Li2S4SnSr [I-42m, #121] / r2SCAN meta-GGA / r2SCAN band gap without spin-orbit coupling 2.98 eV; vs measured: band gap = 3.1 eV (powder, optical absorption edge)
O7PbRb2Si2 [C2/c, #15] / r2SCAN meta-GGA / r2SCAN band gap without spin-orbit coupling 2.64 eV
Cl8K3MgRb3 [R-3m, #166] / r2SCAN meta-GGA / r2SCAN band gap without spin-orbit coupling 5.46 eV
La3O6Y [Ia-3, #206] / r2SCAN meta-GGA / r2SCAN band gap without spin-orbit coupling 3.48 eV
MgO7P2Sn [P21/c, #14] / r2SCAN meta-GGA / r2SCAN band gap without spin-orbit coupling 4.09 eV
MgPbS2 [R-3m, #166] / r2SCAN meta-GGA / r2SCAN band gap without spin-orbit coupling 1.14 eV
BeZnSi2P4 [I-4] / r2SCAN meta-GGA / r2SCAN band gap without spin-orbit coupling 1.56 eV
CaSiP2 [I-42d] / r2SCAN meta-GGA / r2SCAN band gap without spin-orbit coupling 1.64 eV
C6H2PO2F5 [P21, #4] / r2SCAN meta-GGA / r2SCAN band gap without spin-orbit coupling 4.16 eV
AgLa5Se8 [I-4, #82] / r2SCAN meta-GGA / r2SCAN band gap without spin-orbit coupling 1.70 eV
BaF6HgPd [C2, #5] / r2SCAN meta-GGA / r2SCAN band gap without spin-orbit coupling 2.19 eV
IO4Rb3 [Imm2, #44] / r2SCAN meta-GGA / r2SCAN band gap without spin-orbit coupling 2.71 eV
Cd2Cs2S2Se [C2/m, #12] / r2SCAN meta-GGA / r2SCAN band gap without spin-orbit coupling 1.42 eV
Be2Cs2K4O5 [C2/m, #12] / r2SCAN meta-GGA / r2SCAN band gap without spin-orbit coupling 3.29 eV
MgCd4Se5 [R3m] / r2SCAN meta-GGA / r2SCAN band gap without spin-orbit coupling 1.33 eV
AtCsF2 [R-3m, #166] / r2SCAN meta-GGA / r2SCAN band gap without spin-orbit coupling 2.41 eV